Simulation summary

With r2SCAN+rVV10, we obtain for Br5 Cs3 Zn1 (I4/mcm) a constant-volume heat capacity at 50 K of 150.3 J/(mol K), a constant-volume heat capacity at 100 K of 194.4 J/(mol K), a constant-volume heat capacity at 200 K of 215.1 J/(mol K), a constant-volume heat capacity at 298 K of 220.5 J/(mol K), a constant-volume heat capacity at 600 K of 223.2 J/(mol K) and a constant-volume heat capacity at 1000 K of 224.1 J/(mol K).
Calculations on N3 Sr2 W1 (P-1) with DFT-r2SCAN yield a constant-volume heat capacity at 50 K of 32.4 J/(mol K), a constant-volume heat capacity at 100 K of 69.6 J/(mol K), a constant-volume heat capacity at 200 K of 104.4 J/(mol K), a constant-volume heat capacity at 298 K of 121.2 J/(mol K), a constant-volume heat capacity at 600 K of 139.8 J/(mol K) and a constant-volume heat capacity at 1000 K of 145.8 J/(mol K).
Calculations on Cs2 I6 O18 Zr1 (R-3) with DFT-r2SCAN yield a constant-volume heat capacity at 50 K of 167 J/(mol K), a constant-volume heat capacity at 100 K of 305 J/(mol K), a constant-volume heat capacity at 200 K of 451 J/(mol K), a constant-volume heat capacity at 298 K of 532 J/(mol K), a constant-volume heat capacity at 600 K of 624 J/(mol K) and a constant-volume heat capacity at 1000 K of 653 J/(mol K).
With DFT-r2SCAN, we obtain for Ag1 Ge1 La3 S7 (P6_3) a constant-volume heat capacity at 50 K of 83 J/(mol K), a constant-volume heat capacity at 100 K of 175 J/(mol K), a constant-volume heat capacity at 200 K of 252 J/(mol K), a constant-volume heat capacity at 298 K of 276 J/(mol K), a constant-volume heat capacity at 600 K of 293 J/(mol K) and a constant-volume heat capacity at 1000 K of 298 J/(mol K).
Calculations on Hg2GeSiAs4 (I-4) with r2SCAN+rVV10 yield a constant-volume heat capacity at 50 K of 72.8 J/(mol K), a constant-volume heat capacity at 100 K of 126.4 J/(mol K), a constant-volume heat capacity at 200 K of 172.0 J/(mol K), a constant-volume heat capacity at 298 K of 185.6 J/(mol K), a constant-volume heat capacity at 600 K of 196.0 J/(mol K) and a constant-volume heat capacity at 1000 K of 198.4 J/(mol K).
With DFT-r2SCAN, we obtain for BaSrPdO3 (C2/m) a constant-volume heat capacity at 50 K of 33.6 J/(mol K), a constant-volume heat capacity at 100 K of 75.6 J/(mol K), a constant-volume heat capacity at 200 K of 114.6 J/(mol K), a constant-volume heat capacity at 298 K of 130.2 J/(mol K), a constant-volume heat capacity at 600 K of 144.0 J/(mol K) and a constant-volume heat capacity at 1000 K of 147.6 J/(mol K).
With r2SCAN+rVV10, we obtain for Cu3 F2 O6 Se2 (C2/m) a constant-volume heat capacity at 50 K of 69 J/(mol K), a constant-volume heat capacity at 100 K of 135 J/(mol K), a constant-volume heat capacity at 200 K of 212 J/(mol K), a constant-volume heat capacity at 298 K of 255 J/(mol K), a constant-volume heat capacity at 600 K of 302 J/(mol K) and a constant-volume heat capacity at 1000 K of 316 J/(mol K).
Calculations on S2 Sn1 Sr1 (P2_1/c) with r2SCAN+rVV10 yield a constant-volume heat capacity at 50 K of 34.0 J/(mol K), a constant-volume heat capacity at 100 K of 65.6 J/(mol K), a constant-volume heat capacity at 200 K of 88.0 J/(mol K), a constant-volume heat capacity at 298 K of 94.0 J/(mol K), a constant-volume heat capacity at 600 K of 98.4 J/(mol K) and a constant-volume heat capacity at 1000 K of 99.2 J/(mol K).
Calculations on Al1 Fe1 O6 Te1 (P-31c) with r2SCAN+U yield a constant-volume heat capacity at 50 K of 10.8 J/(mol K), a constant-volume heat capacity at 100 K of 44.1 J/(mol K), a constant-volume heat capacity at 200 K of 112.5 J/(mol K), a constant-volume heat capacity at 298 K of 155.7 J/(mol K), a constant-volume heat capacity at 600 K of 202.5 J/(mol K) and a constant-volume heat capacity at 1000 K of 216.0 J/(mol K).
With DFT-r2SCAN, we obtain for Ni2 P2 Zr1 (I4/mmm) a constant-volume heat capacity at 50 K of 24.5 J/(mol K), a constant-volume heat capacity at 100 K of 60.5 J/(mol K), a constant-volume heat capacity at 200 K of 97.5 J/(mol K), a constant-volume heat capacity at 298 K of 110.5 J/(mol K), a constant-volume heat capacity at 600 K of 121.0 J/(mol K) and a constant-volume heat capacity at 1000 K of 123.5 J/(mol K).
Calculations on Fe1 Ga1 O6 Ru1 (P-31c) with r2SCAN+U yield a constant-volume heat capacity at 50 K of 18.0 J/(mol K), a constant-volume heat capacity at 100 K of 59.4 J/(mol K), a constant-volume heat capacity at 200 K of 130.5 J/(mol K), a constant-volume heat capacity at 298 K of 169.2 J/(mol K), a constant-volume heat capacity at 600 K of 207.9 J/(mol K) and a constant-volume heat capacity at 1000 K of 217.8 J/(mol K).
Calculations on Cl4 Sr1 Zn1 (I4_1/a) with r2SCAN+rVV10 yield a constant-volume heat capacity at 50 K of 54.0 J/(mol K), a constant-volume heat capacity at 100 K of 100.2 J/(mol K), a constant-volume heat capacity at 200 K of 132.6 J/(mol K), a constant-volume heat capacity at 298 K of 141.6 J/(mol K), a constant-volume heat capacity at 600 K of 147.6 J/(mol K) and a constant-volume heat capacity at 1000 K of 148.8 J/(mol K).
Calculations on ordered Mg0.75Hg0.25S (Pmn2_1) with DFT-r2SCAN yield a constant-volume heat capacity at 50 K of 11.8 J/(mol K), a constant-volume heat capacity at 100 K of 24.4 J/(mol K), a constant-volume heat capacity at 200 K of 39.2 J/(mol K), a constant-volume heat capacity at 298 K of 44.4 J/(mol K), a constant-volume heat capacity at 600 K of 48.4 J/(mol K) and a constant-volume heat capacity at 1000 K of 49.4 J/(mol K).
With DFT-r2SCAN, we obtain for rhodium(III) phosphate (RhPO4) (Imma) a constant-volume heat capacity at 50 K of 8.4 J/(mol K), a constant-volume heat capacity at 100 K of 31.2 J/(mol K), a constant-volume heat capacity at 200 K of 69.6 J/(mol K), a constant-volume heat capacity at 298 K of 94.8 J/(mol K), a constant-volume heat capacity at 600 K of 129.0 J/(mol K) and a constant-volume heat capacity at 1000 K of 141.0 J/(mol K).
With DFT-r2SCAN, we obtain for boron carbide (B4C) (Cm) a constant-volume heat capacity at 50 K of 0.5 J/(mol K), a constant-volume heat capacity at 100 K of 4.5 J/(mol K), a constant-volume heat capacity at 200 K of 26.0 J/(mol K), a constant-volume heat capacity at 298 K of 51.0 J/(mol K), a constant-volume heat capacity at 600 K of 95.0 J/(mol K) and a constant-volume heat capacity at 1000 K of 112.0 J/(mol K). In the lab, B4C (R-3m) shows a heat capacity of 53.76 J/(mol K) (298 K).
Calculations on Bi1 F1 Mo1 O4 (C2/m) with DFT-r2SCAN yield a constant-volume heat capacity at 50 K of 44.1 J/(mol K), a constant-volume heat capacity at 100 K of 81.2 J/(mol K), a constant-volume heat capacity at 200 K of 119.7 J/(mol K), a constant-volume heat capacity at 298 K of 138.6 J/(mol K), a constant-volume heat capacity at 600 K of 161.7 J/(mol K) and a constant-volume heat capacity at 1000 K of 169.4 J/(mol K).
With r2SCAN+rVV10, we obtain for K2 S2 Se1 Th1 (C2/m) a constant-volume heat capacity at 50 K of 53.4 J/(mol K), a constant-volume heat capacity at 100 K of 103.8 J/(mol K), a constant-volume heat capacity at 200 K of 134.4 J/(mol K), a constant-volume heat capacity at 298 K of 142.8 J/(mol K), a constant-volume heat capacity at 600 K of 147.6 J/(mol K) and a constant-volume heat capacity at 1000 K of 148.8 J/(mol K).
Calculations on C12H18BaN8O10 (C2) with r2SCAN+rVV10 yield a constant-volume heat capacity at 50 K of 127 J/(mol K), a constant-volume heat capacity at 100 K of 240 J/(mol K), a constant-volume heat capacity at 200 K of 363 J/(mol K), a constant-volume heat capacity at 298 K of 480 J/(mol K), a constant-volume heat capacity at 600 K of 774 J/(mol K) and a constant-volume heat capacity at 1000 K of 965 J/(mol K).
Calculations on Ca5 Mn1 S6 (C2/m) with DFT-r2SCAN yield a constant-volume heat capacity at 50 K of 56 J/(mol K), a constant-volume heat capacity at 100 K of 164 J/(mol K), a constant-volume heat capacity at 200 K of 252 J/(mol K), a constant-volume heat capacity at 298 K of 276 J/(mol K), a constant-volume heat capacity at 600 K of 293 J/(mol K) and a constant-volume heat capacity at 1000 K of 298 J/(mol K).
Calculations on Cd4Te3S (Pmn21) with r2SCAN+rVV10 yield a constant-volume heat capacity at 50 K of 97.6 J/(mol K), a constant-volume heat capacity at 100 K of 152.8 J/(mol K), a constant-volume heat capacity at 200 K of 184.8 J/(mol K), a constant-volume heat capacity at 298 K of 192.8 J/(mol K), a constant-volume heat capacity at 600 K of 197.6 J/(mol K) and a constant-volume heat capacity at 1000 K of 199.2 J/(mol K).
With r2SCAN+rVV10, we obtain for digallium pentatelluride (Ga2Te5) (Cmc2_1) a constant-volume heat capacity at 50 K of 86.1 J/(mol K), a constant-volume heat capacity at 100 K of 136.5 J/(mol K), a constant-volume heat capacity at 200 K of 163.1 J/(mol K), a constant-volume heat capacity at 298 K of 169.4 J/(mol K), a constant-volume heat capacity at 600 K of 172.9 J/(mol K) and a constant-volume heat capacity at 1000 K of 174.3 J/(mol K).
Calculations on Ca1 H12 O12 P6 Sn1 (R-3) with r2SCAN+rVV10 yield a constant-volume heat capacity at 50 K of 102 J/(mol K), a constant-volume heat capacity at 100 K of 208 J/(mol K), a constant-volume heat capacity at 200 K of 326 J/(mol K), a constant-volume heat capacity at 298 K of 410 J/(mol K), a constant-volume heat capacity at 600 K of 582 J/(mol K) and a constant-volume heat capacity at 1000 K of 682 J/(mol K).
Calculations on hcp aluminum (Al) with DFT-r2SCAN yield a constant-volume heat capacity at 50 K of 3.2 J/(mol K), a constant-volume heat capacity at 100 K of 11.8 J/(mol K), a constant-volume heat capacity at 200 K of 20.0 J/(mol K), a constant-volume heat capacity at 298 K of 22.5 J/(mol K), a constant-volume heat capacity at 600 K of 24.3 J/(mol K) and a constant-volume heat capacity at 1000 K of 24.7 J/(mol K). When Al (Fm-3m) is measured, the heat capacity is 23.7 J/(mol K).
Calculations on orpiment (arsenic(III) sulfide) (As2S3) with r2SCAN+rVV10 yield a constant-volume heat capacity at 50 K of 34.0 J/(mol K), a constant-volume heat capacity at 100 K of 67.0 J/(mol K), a constant-volume heat capacity at 200 K of 100.5 J/(mol K), a constant-volume heat capacity at 298 K of 112.5 J/(mol K), a constant-volume heat capacity at 600 K of 121.5 J/(mol K) and a constant-volume heat capacity at 1000 K of 123.5 J/(mol K). Measurements on it find a heat capacity of 116.3 J/(mol K) (298.15 K, evaluated compilation).
Calculations on Ag2 S6 Sc2 Ti1 (P-31m) with DFT-r2SCAN yield a constant-volume heat capacity at 50 K of 70 J/(mol K), a constant-volume heat capacity at 100 K of 151 J/(mol K), a constant-volume heat capacity at 200 K of 228 J/(mol K), a constant-volume heat capacity at 298 K of 251 J/(mol K), a constant-volume heat capacity at 600 K of 268 J/(mol K) and a constant-volume heat capacity at 1000 K of 272 J/(mol K).
Calculations on Ba4 Ga4 Se12 Sn1 (P-42_1c) with r2SCAN+rVV10 yield a constant-volume heat capacity at 50 K of 229 J/(mol K), a constant-volume heat capacity at 100 K of 382 J/(mol K), a constant-volume heat capacity at 200 K of 477 J/(mol K), a constant-volume heat capacity at 298 K of 502 J/(mol K), a constant-volume heat capacity at 600 K of 519 J/(mol K) and a constant-volume heat capacity at 1000 K of 521 J/(mol K).
Calculations on K2Mn(SeO3)2 (R-3m) with r2SCAN+U yield a constant-volume heat capacity at 50 K of 63 J/(mol K), a constant-volume heat capacity at 100 K of 130 J/(mol K), a constant-volume heat capacity at 200 K of 191 J/(mol K), a constant-volume heat capacity at 298 K of 222 J/(mol K), a constant-volume heat capacity at 600 K of 256 J/(mol K) and a constant-volume heat capacity at 1000 K of 267 J/(mol K).
Calculations on Cu1 O14 S2 Te2 Y2 (P-1) with DFT-r2SCAN yield a constant-volume heat capacity at 50 K of 69 J/(mol K), a constant-volume heat capacity at 100 K of 174 J/(mol K), a constant-volume heat capacity at 200 K of 298 J/(mol K), a constant-volume heat capacity at 298 K of 370 J/(mol K), a constant-volume heat capacity at 600 K of 466 J/(mol K) and a constant-volume heat capacity at 1000 K of 500 J/(mol K).
Calculations on Hf1 Mg6 S8 (Fm-3m) with DFT-r2SCAN yield a constant-volume heat capacity at 50 K of 56 J/(mol K), a constant-volume heat capacity at 100 K of 178 J/(mol K), a constant-volume heat capacity at 200 K of 300 J/(mol K), a constant-volume heat capacity at 298 K of 338 J/(mol K), a constant-volume heat capacity at 600 K of 364 J/(mol K) and a constant-volume heat capacity at 1000 K of 370 J/(mol K).
With DFT-r2SCAN, we obtain for 4H-aluminum nitride (AlN) a constant-volume heat capacity at 50 K of 0.8 J/(mol K), a constant-volume heat capacity at 100 K of 5.4 J/(mol K), a constant-volume heat capacity at 200 K of 19.0 J/(mol K), a constant-volume heat capacity at 298 K of 29.6 J/(mol K), a constant-volume heat capacity at 600 K of 43.0 J/(mol K) and a constant-volume heat capacity at 1000 K of 47.2 J/(mol K). In experiments on AlN (wurtzite, P63mc), the heat capacity is 30.6 J/(mol K) (300 K).
With r2SCAN+rVV10, we obtain for As2 F12 Pd1 (P-1) a constant-volume heat capacity at 50 K of 66 J/(mol K), a constant-volume heat capacity at 100 K of 134 J/(mol K), a constant-volume heat capacity at 200 K of 234 J/(mol K), a constant-volume heat capacity at 298 K of 288 J/(mol K), a constant-volume heat capacity at 600 K of 346 J/(mol K) and a constant-volume heat capacity at 1000 K of 363 J/(mol K).
With r2SCAN+U, we obtain for MgNi2O3 (Immm) a constant-volume heat capacity at 50 K of 6.6 J/(mol K), a constant-volume heat capacity at 100 K of 36.6 J/(mol K), a constant-volume heat capacity at 200 K of 90.6 J/(mol K), a constant-volume heat capacity at 298 K of 117.0 J/(mol K), a constant-volume heat capacity at 600 K of 140.4 J/(mol K) and a constant-volume heat capacity at 1000 K of 146.4 J/(mol K).